Computed values

* TeOBr2 (P21/m): r2SCAN+D4 computed minimum direct band gap 2.33 eV
* Bi₂Se₃ (C2/m): DFT-HSE06 computed minimum direct band gap 0.97 eV; vs expt.: Bi2Se3 (rhombohedral, R-3m): band gap = 0.3 eV (single crystal)
* PbI2 (Pnma): DFT-HSE06 computed minimum direct band gap 3.16 eV; vs expt.: PbI2 (P-3m1): band gap = 2.32 eV (298 K, direct)
* HgBi₂Se₂Cl₄ (P2₁/c): DFT-HSE06 computed minimum direct band gap 3.10 eV
* PaCsF₆ (P3̄1c): DFT-HSE06 computed minimum direct band gap 6.87 eV
* SrTl₄Se₃ (I4/mcm): DFT-HSE06 computed minimum direct band gap 0.83 eV
* Ca₂NF (R3̄m): r2SCAN+rVV10 computed minimum direct band gap 2.44 eV
* α-Ca(BH4)2 (Fddd): DFT-HSE06 computed minimum direct band gap 6.36 eV, ρ_calc 1.09 g/cm³, ΔE vs. competing phases -106 meV/atom; vs expt.: Ca(BH4)2 (phase not stated): density = 1.069 g/cm³
* TaHfO₃N (P2₁): DFT-HSE06 computed minimum direct band gap 4.51 eV; vs expt.: Ta0.5Hf0.5N0.5O1.5 (alloy, P21/c): smallest direct gap = 2.66 eV (diffuse reflectance)
* CaMn2Bi2 (P-3m1): DFT-HSE06 computed minimum direct band gap 1.22 eV
* TlGeI₂Cl (Cc): DFT-HSE06 computed minimum direct band gap 1.31 eV
* BiLi₂K (Pmmn): DFT-HSE06 computed minimum direct band gap 0.83 eV
* Ir₂S₃ (R3̄c): DFT-r2SCAN computed minimum direct band gap 1.45 eV
* Bi₂SeS₂ (R3̄m): DFT-HSE06 computed minimum direct band gap 1.35 eV
* KLiTl2O4 (I-42m): DFT-r2SCAN computed minimum direct band gap 0.80 eV
* TlLiHPO₃ (P3): DFT-HSE06 computed minimum direct band gap 5.59 eV
* Na3BaLaO4 (P21/m): DFT-r2SCAN computed minimum direct band gap 2.66 eV
* Bi₂Tl₈O₇ (P2), no spin: DFT-r2SCAN computed minimum direct band gap 0.97 eV
* BiTaO4 (C2/c): DFT-HSE06 computed minimum direct band gap 4.45 eV, ρ_calc 9.53 g/cm³, ΔE vs. competing phases 47 meV/atom; vs expt.: BiTaO4 (P-1): band gap = 2.77 eV (powder, UV-visible diffuse reflectance); BiTaO4 (phase not stated): density = 9.149 g/cm³ (from XRD lattice parameters)
* BiTlF₄ (I4₁/amd): DFT-HSE06 computed minimum direct band gap 4.59 eV
* PH3 (P213): DFT-HSE06 computed minimum direct band gap 5.47 eV
* BiLiF₆ (R3̄): DFT-PBE computed minimum direct band gap 2.79 eV
* YBa₃Sb₂O₉ (Immm): DFT-r2SCAN computed minimum direct band gap 2.51 eV
* Ba3Pb4Te5Se2 (R-3m): DFT-HSE06 computed minimum direct band gap 1.50 eV
* KInTe2 (I4/mcm): r2SCAN+rVV10 computed minimum direct band gap 1.54 eV
* MgCuLaTe₃ (Cmcm): DFT-HSE06 computed minimum direct band gap 1.32 eV
* Cs3KLi2Ga2F12 (P-4m2): DFT-HSE06 computed minimum direct band gap 8.47 eV
* Mo₂ScCsO₈ (P3̄m1): DFT-HSE06 computed minimum direct band gap 5.21 eV
* CuBr (Cmcm): DFT-HSE06 computed minimum direct band gap 2.68 eV; vs expt.: CuBr (zinc blende, F-43m): band gap = 3.05 eV (298 K)
* Ni2O3 (R-3): r2SCANh computed minimum direct band gap 2.01 eV, ρ_calc 6.15 g/cm³; vs expt.: Ni2O3 (phase not stated): density = 4.83 g/cm³
* Bi₂Cs₃Br₉ (P3̄m1): DFT-HSE06 computed minimum direct band gap 3.14 eV; vs expt.: band gap = 2.5 eV
* BaPb2F6 (Pnma): HSEsol computed minimum direct band gap 5.84 eV, computed energy gap including spin-orbit interaction 5.20 eV, ρ_calc 7.56 g/cm³, ΔE vs. competing phases 23 meV/atom